Calculated properties

LaAuAl6 (P4/mmm)
functional: r2SCAN
reflectance trough wavelength: 620 nm
reflectance at the local minimum of the reflection spectrum: 55 %

FOTi (P4<sub>1</sub>2<sub>1</sub>2)
functional: PBEsol+DMFT
largest persistent d-electron local moment in the paramagnet: 0.924 μ_B
maximum short-time (τ = 0) d-shell moment: 1.311 μ_B
mass enhancement m*/m: 4.972

ordered AgIn<sub>0.5</sub>Ga<sub>0.5</sub>Te<sub>2</sub> (I-42m)
functional: PBEsol
average volume per atom: 31.4 Å3/atom

ScAsS3 (Pnma)
functional: r²SCAN+rVV10
magnitude of C<sub>Q</sub>(As): 103 MHz
highest zero-field quadrupole resonance frequency of the As nuclei: 51.6 MHz

SnF4 (I4/mmm), holes
functional: r²SCAN with spin–orbit coupling
300 K Seebeck coefficient when doped to 1e+18 carriers per cubic centimeter: 776 uV/K
300 K Seebeck coefficient when doped to 1e+19 carriers per cubic centimeter: 578 uV/K
300 K Seebeck coefficient when doped to 1e+20 carriers per cubic centimeter: 381 uV/K
300 K Seebeck coefficient when doped to 1e+21 carriers per cubic centimeter: 197 uV/K

IrAg<sub>2</sub>Ga<sub>8</sub> intermetallic (C2/m)
functional: r2SCAN
Im ε<sub>inter</sub> at ħω = 0.5 eV: 65
Im ε<sub>inter</sub> at ħω = 0.75 eV: 49
Im ε<sub>inter</sub> at ħω = 1 eV: 42
Im ε<sub>inter</sub> at ħω = 1.25 eV: 42
Im ε<sub>inter</sub> at ħω = 1.5 eV: 36
Im ε<sub>inter</sub> at ħω = 2 eV: 37

ordered LiGa<sub>0.5</sub>Al<sub>0.5</sub>Se<sub>2</sub> (I-4)
functional: r2SCAN
energy above hull (E<sub>hull</sub>): 1 meV/atom
cohesion energy: 3.62 eV/atom
calculated density: 3.80 g/cm³

GeS<sub>3</sub>Sn (P2<sub>1</sub>/c)
functional: r²SCANh
average volume per atom: 26.8 Å3/atom
observed: volume = 24.47 Å³/atom (diffraction)

monoclinic Cu<sub>2</sub>S<sub>3</sub>Si
functional: r²SCAN with spin–orbit coupling
electrical conductivity per relaxation time σ/τ of the undoped material in its most conductive direction at 900 K: 0.00064 ×10¹⁸ per Ω m s
second-largest principal value of intrinsic σ/τ at 900 K: 0.00033 ×10¹⁸ per Ω m s
σ<sub>3</sub>/τ (undoped, 900 K): 0.00024 ×10¹⁸ per Ω m s

ordered Sn<sub>0.125</sub>Ge<sub>0.875</sub>Te (R3m)
functional: HSE06 with spin-orbit coupling
theoretical band gap: 0.51 eV

Mg<sub>5</sub>MnSb<sub>4</sub> (magnesium manganese antimonide) (P3m1), absolute temperature 300 K
functional: r²SCAN+rVV10
frequency at which the normalised accumulated lattice thermal conductivity reaches 50%: 44 1/cm
frequency at which the normalised accumulated lattice thermal conductivity reaches 90%: 90 1/cm

orthorhombic MgGeN<sub>2</sub>(010)/orthorhombic InGaN<sub>2</sub>(010) [wurtzite (10-10)] stack
functional: r²SCAN+rVV10
work of separation W<sub>sep</sub>: 1.90 J/m^2
shortest film–substrate distance: 1.88 Å
interface dipole potential step ΔV: -0.04 eV

Zn4SbP3Br4 (Cm)
functional: rev-vdW-DF2
directional harmonic mean hole mass ⟨1/m<sub>h</sub>*⟩⁻¹: 0.326 m_0

Pb<sub>3</sub>SnS<sub>4</sub> (lead tin sulfide) (C2/m), biaxial ε<sub>∥</sub> = +0.75%, (001) plane
functional: SevenNet-l3i5 (machine-learned potential)
average volume per atom: 26.8 Å3/atom

Sc3RhGa3Si2 (P-62m)
functional: PBEsol
ΔE<sub>f</sub>: -0.83 eV/atom

Sr<sub>2</sub>Cu<sub>3</sub>AlGe<sub>4</sub> (strontium copper aluminum germanide) (P-4m2)
functional: r2SCAN
resistivity–mean free path product along the worst axis: 47.7 ×10⁻¹⁶ Ω m²

S<sub>4</sub>SeZn<sub>5</sub> (P3m1)
functional: r2SCAN
vibrational frequency with the highest IR intensity: 267 1/cm
highest infrared intensity among the vibrational modes: 1026 km/mol
total intensity of the IR-active modes: 2495 km/mol
ω<sub>LO</sub>,max: 340 1/cm

Nb<sub>2</sub>Au intermetallic (I4/mmm)
functional: r2SCAN
total magnetic moment per atom: 0.00 Bohr magnetons per atom

CuCd<sub>3</sub>Br<sub>8</sub> (copper cadmium bromide) (C2/m)
functional: r²SCAN+rVV10
hole density-of-states effective mass: 3.1 m_0
N<sub>V</sub> (300 K): 1.4e+20 cm⁻³
energy offset ΔE to the next same-spin valence band: 0.04 eV

FGaO (Fddd)
functional: r2SCAN
⟨V<sub>Bader</sub>⟩(Ga): 7.1 Å³
⟨V<sub>Bader</sub>⟩(O): 11.0 Å³
⟨V<sub>Bader</sub>⟩(F): 11.2 Å³

AgCd2InS4 (I-42m)
functional: r²SCAN+rVV10 shifted to the HSE06 gap
theoretical optical absorption onset relative to E<sub>g</sub>: 0.10 eV
threshold energy for direct absorption of 10 per micrometer: 3.17 eV
coefficient of direct absorption for 589 nm light: 4.2 per μm
theoretical maximum power conversion efficiency of a 0.5 μm thick solar cell from direct absorption: 25.1 %

GeS (P21/m), at 600 K
functional: r²SCAN+rVV10
lattice contribution to the thermal conductivity parallel to a: 1.7 W m-1 K-1
b-axis lattice thermal conductivity: 3.7 W m-1 K-1
lattice thermal conductivity κ<sub>l</sub> in the c direction: 1.1 W m-1 K-1

F<sub>6</sub>SiSr (Fm-3m)
functional: r2SCAN
electric field gradient V<sub>zz</sub> at Sr: 0.00 ×10²¹ V/m²
electric field gradient V<sub>zz</sub> at Si: 0.00 ×10²¹ V/m²
electric field gradient V<sub>zz</sub> at F: 12.8 ×10²¹ V/m²
asymmetry parameter of the electric field gradient at F: 0.00

Y4CN (Imma)
functional: r2SCAN
ΔE<sub>f</sub>: -0.82 eV/atom